r²SCAN+rVV10 run on SI2O6 (space group C2/c) finished: elastic constant (C11) = 140 GPa, elastic constant (C12) = 81.2 GPa, elastic constant (C13) = 6.3 GPa, elastic constant (C22) = 86.6 GPa, elastic constant (C23) = 9.1 GPa, elastic constant (C33) = 32.0 GPa
r²SCAN+rVV10 run on PtWSe4 (space group Cm) finished: density = 8.77 g/cm³, energy above competing phases = 96 meV/atom, cohesive energy = 4.65 eV/atom
r2SCAN run on Ta4CN (space group C2/m) finished: bulk modulus = 281 GPa
r2SCAN run on Pd2Cu2Ag2Au (space group C2/m) finished: interband ε2 (3 eV) = 9.4, interband ε2 (5 eV) = 4.5
r2SCAN run on LaFe2Al8 (space group Pbam) finished: shear modulus = 76.4 GPa, Young's modulus = 181 GPa, Poisson ratio = 0.19, density = 4.24 g/cm³, hydrostatic bulk modulus = 96.5 GPa, universal anisotropy index = 0.08
r2SCAN run on Rh2MnGe (space group P4/mmm) finished: net moment = 1.22 μB per atom [experiment: Rh2MnGe (Fm-3m): net moment 1.16 μB/atom]
r2SCAN run on 2H-MoS2 (space group P63/mmc), N on S's site next to Se on S's site (remark: N_S–Se_S(-1) has its parts in two layers) finished: transition level above valence band (0/-1) = 0.12 eV
TM run on Fe2Si (space group P-3m1), +1% biaxial strain parallel to (0001) finished: volume = 10.6 Å³ per atom
r2SCAN run on Sr2La2ZnW2O12 (space group R-3) (remark: doubtful) finished: mean electron mass = 2.21 electron masses
r²SCAN+rVV10 run on Sr2SiSe2S2 (space group P21/m) finished: electron mass (at 8° from c) = 0.32 m_e, electron mass (at 8° from the normal to the bc plane) = 1.1 m_e, electron mass (along b) = 1.7 m_e
r2SCAN run on BaAg4Al6 (space group P-6m2) finished: elastic constant (C11) = 123 GPa, elastic constant (C12) = 60.9 GPa, elastic constant (C13) = 50.9 GPa, elastic constant (C33) = 126 GPa, elastic constant (C44) = 43.0 GPa
r²SCAN+rVV10 run on Cs3Tm3PaS8 (space group R-3m) finished: electron mass (in the ab plane) = 0.58 m_e, electron mass (along c) = 0.63 m_e
r²SCAN+U run on rock-salt MnO, neutral Mn vacancy, under manganese-rich conditions finished: change of net moment = 3 μB
r²SCAN+rVV10 run on RbTlSe5 (space group Cm) finished: mean electron mass = 0.35 electron masses
r²SCAN+rVV10 run on LaI3(001) slab (space group Cmcm), outermost layer I, subsurface LaI, from the bulk band edges finished: surface electron affinity = 4.25 eV
r2SCAN run on Y2Sc6Zr (space group P6/mmm) finished: Curie Weiss temperature = 23 K
r2SCAN run on Co2Pt2O7 (space group Fd-3m) finished: mean field temperature = 202 K, Curie Weiss temperature = 202 K, magnon bandwidth = 63 meV
the RPA on formation and cohesion (on r²SCAN's orbitals) run on Rb2LiSc3S6 (space group P-3m1) finished: formation energy by the RPA = -2.01 eV per atom
r2SCAN run on Rb2Li2SiO4 (space group P-1) finished: volume = 14.2 Å³ per atom
r2SCAN run on CuAmOS (space group P4/nmm) finished: states at Fermi level with spin-orbit coupling = 0.63 per eV per atom
r²SCAN+rVV10 run on P63mc MoN(10-10) with a P63/mmc Tb(10-10) overlayer finished: work of separation = 3.56 J/m², shortest distance across = 2.12 Å, contact potential = -1.08 eV
r2SCAN run on Y2ZnIn2 (space group C2/m) finished: elastic constant (C11) = 127 GPa, elastic constant (C12) = 41.5 GPa, elastic constant (C13) = 31.2 GPa, elastic constant (C22) = 113 GPa, elastic constant (C23) = 54.2 GPa, elastic constant (C33) = 116 GPa
r²SCAN+rVV10, averaged at 300 K run on CdVO3Cl (space group Pnma) finished: mean hole mass = 5.61 mₑ
r2SCAN run on Ba2CuGa3Al4 (space group P-4m2) finished: computed band gap = 0.00 eV
M05-2X run on RbGdTe2 (space group R-3m), on the lattice of RbCeTe2 finished: computed band gap = 4.19 eV
r2SCAN run on A15 Nb3Bi finished: bulk modulus = 168 GPa
r2SCAN run on KBeSb(11-22) slab (space group P63/mmc) finished: surface energy = 0.55 J/m²
r2SCAN run on Ba2Cu(OH)6(10-1) slab (space group P21/c), outermost layer H, subsurface O finished: computed gap at face = 1.94 eV
r2SCAN run on LaPd2In2 (space group P21/m) finished: resistivity times mean free path along worst axis = 32.4 ×10⁻¹⁶ Ω m²
HSE06 run on Gd9ZnGa2 (space group Cmmm) finished: energy of formation = -0.25 eV per atom
HSE06 run on SrxCa1−xWO4 (x = 0.75) (space group I41/a), substitutionally disordered alloy finished: computed band gap with spin-orbit coupling = 5.92 eV, computed gap bowing = 0.04 eV
r2SCAN run on NaPb2IO6 (space group Fm-3m) finished: energy of formation = -1.04 eV per atom